| Compound | Symmetry | measured | Method | Remark | Heat of formation [eV per atom] |
|---|---|---|---|---|---|
| Mg-Pt-Bi compound MgPtBi | F-43m | - | r2SCAN | - | -0.60 |
| Co-Ga compound Co4Ga | R-3m | - | r2SCAN | - | -0.07 |
| NaMn(CN)3 | R-3 | - | r2SCAN | - | -0.14 |
| copper tin antimonide CuSn2Sb3 | Cc | - | r2SCAN | - | 0.01 |
| lanthanum silicide La4Si3 | I-43d | - | WC | - | -0.65 |
| Al2Ge2O7 | C2/c | - | SevenNet-l3i5 (machine-learned potential) | - | -2.26 |
| Hf-Cr-Sn compound Hf6CrSn2 | P-62m | - | r2SCAN | - | -0.24 |
| Zr2SnS4Te2 | Cm | - | r2SCAN+rVV10 | - | -1.13 |
| Zr4SnSiC2 | P-6m2 | - | r2SCAN | - | -0.86 |
| niobium phosphide Nb2P | Pmma | - | r2SCAN | - | -0.93 |
| Lu3ScN2O3 | Cm | - | r2SCAN+D3(BJ)-ATM | doubtful: it includes the strain energy of another functional's geometry | -2.89 |
| K4CdAsP | R3m | - | r2SCAN+rVV10 | - | -0.49 |
| magnesium tin oxide MgSnO | I4/mmm | - | r2SCAN+rVV10 | - | -1.73 |
| Ba-Ca-Pd-Ga compound BaCaPd2Ga2 | P-3m1 | - | r2SCAN | - | -0.69 |
| Ba4Mg2Sb3As | Cm | - | WC | - | -1.07 |
| lead technetium oxide PbTc2O6 | R-3m | - | r2SCAN | - | -1.57 |
| rubidium bismuth sulfide RbBiS2 | R-3m | - | r2SCAN+rVV10 | - | -0.93 |
| ordered CdSe0.6Te0.4 | Imm2 | - | HSE06 | - | -0.69 |
| Ca-Au-Sn compound Ca4AuSn3 | Pmm2 | - | r2SCAN | - | -0.72 |
| Na2NiBeGa4As3 | P63/mmc | - | r2SCAN | - | -0.44 |
| Mg3CuGa3Ge2 | P-62m | - | r2SCAN | - | -0.14 |
| RaS2O7 | P-1 | - | r2SCAN | - | -1.93 |
| C12H18Cd2Cl4N6Se2 | P-1 | - | rVV10 | - | -0.25 |
| TlDyP2Se6 | P21 | - | r2SCAN+rVV10 | - | -0.76 |
| CsTlGeF6 | P312 | - | r2SCAN | - | -2.68 |
| La-Mg-Al compound LaMg16Al12 | I-43m | - | r2SCAN | - | -0.07 |
| hafnium nickel oxide Hf3NiO | Cmcm | - | GAM | doubtful: it includes the strain energy of another functional's geometry | -1.02 |
| PuNi2GeH | Cmcm | - | r2SCAN | - | -0.49 |
| AlBS3 | P63 | - | r2SCAN | - | -0.85 |
| C11H8FN3O | Pc | - | r2SCAN+rVV10 | - | -0.15 |
| garnet-type Mn3Fe2Ge3O12 | - | - | r2SCAN+U | - | -1.91 |
| Al-Co compound AlCo | Pnma | AlCo (Pm-3m): formation enthalpy -108 kJ/mol (by calorimetry, though another measurement gave -0.694 eV) | MACE-MPA-0 (machine-learned potential) | - | -0.37 |